Calculated properties

diffusion Monte Carlo on cohesion (with LDA's fixed nodes) predicts that tetragonal barium peroxide has a DMC cohesive energy of 4.51 eV per atom.
BLYP gives C15 Zn2Zr [Fd-3m, #227] a longitudinal elastic wave velocity of 4.65 km s⁻¹, a shear wave velocity of 2.53 km s⁻¹ and a Debye temperature (Θ_D) of 323 K. When it is measured, the Debye temperature is 340 K (single crystal, calorimetric, T^3 term of the specific heat below 7 K).
r²SCAN+U predicts that F5FeRb2 [Pnma, #62] (absolute temperature 300 K) has a frequency below which phonons contribute 50% of κ_L in 100 nm grains of 43 cm^-1 and a frequency below which phonons contribute 90% of κ_L in 100 nm grains of 239 cm^-1.
DFT (r2SCAN) predicts that AlTiV2 [F-43m, #216] has a CIELAB lightness of 76, a colour parameter a* of 3, a color parameter b* of 0.00 and a C* (CIELAB color) of 3.
r²SCAN+U predicts that a Mn3O10Sr4(0 0 1) slab [Cmce, #64] (half a plane of O termination above SrMnO2) has a specific surface energy of 1.0 J m⁻².
hybrid DFT (HSE06) gives MgSiSr [Pnma, #62] a high-frequency relative permittivity of 15.2, an index of refraction (n) of 3.89, an optical birefringence of 0.277, a below-bandgap Fresnel reflectance of 0.350 and a clamped-ion polarisability of 15.0 Å³ per formula unit.
DFT (r2SCAN) predicts that AlCu3Zr2 [P6_3/mmc, #194] (remark: metallic, and in good metals electrons carry most of the heat) has a B/G ratio of 1.91, a speed of longitudinal sound waves of 5.55 km s⁻¹, a sound velocity v_T (shear mode) of 3.08 km s⁻¹, a Debye-averaged speed of sound of 3.43 km s⁻¹, a Debye temperature (Θ_D) of 408 K and a glass limit of κ_lat of 1.0 W/mK.
hybrid DFT (HSE06) gives the neutral Co vacancy (V_Co) in Co2NiTe4 [I4_1/amd, #141] (28-atom host supercell, chemical potentials taken from the elemental phases) (remark: doubtful: it includes the strain energy of another functional's geometry) an energy of formation of 1.7 eV.
DFT (r2SCAN) predicts that the (0001) surface of AgMgAlF6 [P-31c] (ending in half a plane of Ag over 3 F) has a perpendicular relaxation of the outermost silver atoms away from the slab's central plane of -0.37 Å.
r²SCAN shifted to the HSE06 gap with spin–orbit coupling gives BVO [Cmcm, #63] a long-wavelength limit of the optical refractive index n_∞ of 2.22, a high-frequency relative permittivity of 4.91, an optical constant n at 589 nm of 2.33, a long-wavelength Δn of 0.090, a Δn at 589 nm of 0.096 and a reciprocal dispersive power of 14. Experimentally, BiVO4 (phase not stated) has a refractive index of 2.45 (single crystal, at 670 nm, mean refractive index).
EAM (force field) predicts that Fe2Ni4Pt [Imm2, #44] has a frequency of the lowest Γ-point optical mode (negative values denote imaginary frequencies) of 49.25 cm^-1.
DFT (r2SCAN) predicts that Ca3InPd3 [Cmcm, #63] has an intraband plasma frequency of 3.60 eV, a √⟨v_F²⟩ of 5.17 ×10⁵ m/s, a ρ·λ of 21.2 ×10⁻¹⁶ Ω m², a lowest free-carrier plasma energy of 2.94 eV, an ω_p,max of 4.39 eV and a resistivity scaling figure of merit ρλ for the best axis of 15.2 ×10⁻¹⁶ Ω m².